formula  space group  theory  incompressibility [GPa]  expt.
Be1 Hg1 Se2  I-42d, #122  r2SCAN+rVV10  66  -
Co1 Dy1 In5  P4/mmm, #123  r2SCAN  78  -
Bi2 S3  P2₁/c, #14  r2SCAN+rVV10  26  Bi2 S3 (Pnma): bulk modulus = 38.9 GPa (powder, pressure-volume equation of state)
Te  Pm-3m, #221  vdW-DF3-opt1  55  Te (P3121): bulk modulus = 23 GPa (298 K)